First-principles data

Task: estimate the HSE06 result for KNi(CO3)2 (#148).
Answer: magnitude of the largest Ni magnetic moment within atomic spheres 1.57 μB

Q: What does r2SCAN give for K3SeF7 (#127)?
A: The convex hull distance ΔE_hull is 35 meV/atom, the cohesive energy E_c is 3.48 eV/atom and the crystallographic density D_x is 3.04 g/cc.

Q: What does r2SCAN give for ScAgTe2 (#164)?
A: The crystallographic density D_x is 6.386 g/cc, the average nearest-neighbor distance ⟨d_NN⟩ is 2.968 Å, the a is 4.214 Å, the c-axis lattice parameter is 6.900 Å and the avg. NN distance at the Te site (6 neighbors) is 2.983 Å.

Q: What does r²SCAN+U give for Rb2MgPu3O12 (#2)?
A: The total spin moment (SOC included) is 1.87 μB per formula unit.

Q: What does r²SCAN+rVV10 give for Ba4As2Te (#62)?
A: The atomic volume is 39.9 Å³ per atom.

Q: What does MN15-L give for Ir8Si (#139)?
A: The calculated band gap E_g is 0.00 eV.

Q: What does r²SCAN with HSE06 band edges give for a H interstitial in Ba2Si5N8 (#31)?
A: The (+1/−1) defect level above the top of the valence band is 2.62 eV and the (+1/−1) defect level below the bottom of the conduction band is 1.51 eV.

Q: What does r2SCAN give for K3B6O10Br (#160)?
A: The splitting of the top two valence bands is 0.05 eV.

Task: estimate the r2SCAN result for a (10-1) slab of Sr2PrSbO6 (#14).
Answer: energy of adsorption E_ad of H bound to an anion -0.45 eV

Q: What does r²SCAN-L give for Ge2PtSe5S (Cm)?
A: The electron band mass is 0.41 m0.

Task: estimate the LDA result for Pt3Ni5 (#123).
Answer: DOS near E_F (about ±0.2 eV) 1.727 states/eV per atom, spin polarization near the Fermi level -50.54 % and maximum site-projected spin moment 0.654 μB

Task: estimate the r2SCAN result for silver gallium telluride (#122).
Answer: atomic volume 30.7 Å³ per atom
In the lab, it shows a volume of 29.51 Å³/atom (diffraction).

Task: estimate the r2SCAN result for a (211) slab of Ag3(SeO4)F (#215).
Answer: surface energy per unit area 0.41 J m-2

Task: estimate the r²SCAN+rVV10 result for CsScSe2 (#166).
Answer: n-type DOS effective mass 1.4 m0, effective density of states in the conduction band at 300 K 4.2e+19 cm⁻³, energy distance from the lowest conduction band to the next 1.45 eV, valence-band hole effective mass 0.62 m0, DOS effective mass m*_DOS (holes) 1.4 m0 and valence-band effective DOS at 300 K 4.1e+19 cm⁻³

Q: What does HSE06 give for PbMoBr6 (#12)?
A: The calculated band gap E_g is 0.00 eV.

Q: What does HSE06 with spin–orbit coupling give for electrons in HgZnTe2 (Pmn21)?
A: The largest ratio of power factor to scattering time at 300 K is 1.0 ×10¹⁰ W/(m K² s), the largest ratio of power factor to scattering time at 600 K is 2.7 ×10¹⁰ W/(m K² s) and the largest ratio of power factor to scattering time at 900 K is 6.0 ×10¹⁰ W/(m K² s).

Task: estimate the r2SCAN result for Hf2AgZn6 (#191).
Answer: wavelength of the dip in reflectivity 480 nm and reflectivity at the dip 48 %

Task: estimate the HSE06 result for a neutral Rh antisite on the Pd site (next to 6 Pd and 6 Rh) in Rh2Pd7 (#162) (in the palladium-rich limit, using a cell of 27 atoms) (remark: doubtful: it includes the strain energy of another functional's geometry).
Answer: formation energy E_f -0.19 eV

Q: What does r2SCAN give for MgHf3Mn2 (#123)?
A: The interband ε_2 averaged over 800–2500 nm is 36.

Q: What does r²SCAN+U give for Zn2NiSeO6 (#15)?
A: The site-resolved magnetic moment (Ni) is 1.68 μB.

Q: What does r2SCAN give for IrPd3B2 (#6)?
A: The Ir 5d partial density of states at the Fermi level per eV per Ir atom is 0.42, the Pd 4d partial density of states at the Fermi level per eV per Pd atom is 0.17 and the B 2p partial density of states at the Fermi level per eV per B atom is 0.13.

Q: What does r²SCAN+rVV10 give for PdIrTe4 (P2/m)?
A: The incompressibility is 61 GPa.

Task: estimate the r²SCAN+rVV10 result for NaSnP (P63mc).
Answer: EFG tensor eigenvalue V_zz for Na 0.00 ×10²¹ V/m², EFG tensor eigenvalue V_zz for Sn -17.3 ×10²¹ V/m², EFG asymmetry parameter η at the Sn site 0.00, EFG tensor eigenvalue V_zz for P -2.39 ×10²¹ V/m² and EFG asymmetry parameter η at the P site 0.00

Task: estimate the r2SCAN result for Mg3HgS4 (#164).
Answer: heat of formation -1.27 eV/atom